r2SCAN+rVV10 gives triclinic WOCl3 (tungsten(V) oxytrichloride) in P-1 a shear modulus G of 14 GPa and a Young's modulus (Y) of 33.9 GPa. r2SCAN meta-GGA predicts that cubic BN (boron nitride) in F-43m has a cell volume per atom of 5.9 Å^3/atom. Experiment gives it a volume of 5.91 Å³/atom (diffraction). G0W0 with the Bethe-Salpeter equation (from r2SCAN) predicts that trigonal Cl4MgN2Zr2 in P-3m1 has a G0W0-BSE energy of the first direct exciton of 3.01 eV and a computed exciton binding energy included in the optical gap of 0.49 eV. r2SCAN meta-GGA predicts that hexagonal yttrium aluminum carbide YAl3C3 in P63/mmc has a magnetization M of 0.00 μB/atom. DFT-LDA gives cubic Ca3Cl3Sb in Pm-3m a lowest optical phonon frequency at Γ (imaginary shown as negative) of 63.44 1/cm. r2SCAN meta-GGA gives tetragonal MgF2 (magnesium difluoride) in I41/amd a mass density of 2.88 g cm⁻³, an energy above the convex hull of competing phases of 41 meV/atom and an E_coh per atom of 4.95 eV atom⁻¹. Experimentally, MgF2 (P42/mnm) has a cohesive energy of 352 kcal/mol. Experimentally, MgF2 (sellaite, P42/mnm) has a density of 3.18 g/cm³. HSE06 hybrid DFT predicts that trigonal calcium gallium tin hydride CaGaSnH in P3m1 has a computed E_g^dir of 1.63 eV. r2SCAN+rVV10 gives hexagonal La3Sb3ScTe2 in P63/mcm a maximum plasma frequency of 4.30 eV and a ratio of the largest to the intermediate principal plasma frequency of 3.3. PET-OMAD-S (machine-learned potential) gives trigonal AlCaHSi in P3m1 (-2% (0001) biaxial strain) a strain energy of 7.242 meV/atom and a ⟨σ_∥⟩ (tension positive) of -3.526 GPa. r2SCAN meta-GGA predicts that BiNi3S2 in I4/mmm (remark: the magnetic order is undecided) has a magnetization M of 0.24 μB/atom. DFT (PBEsol) gives Heusler ScPd2Sn in Fm-3m a cell volume per atom of 17.1 Å^3/atom. Measurements on ScPd2Sn (Fm-3m) find a volume of 17.19 Å³/atom (diffraction). DFT (PBE) gives KBBF (KBe2BO3F2) in R32 (-2.25% biaxial strain in the (0001) plane, other dimensions held) a static relative permittivity of 5.1.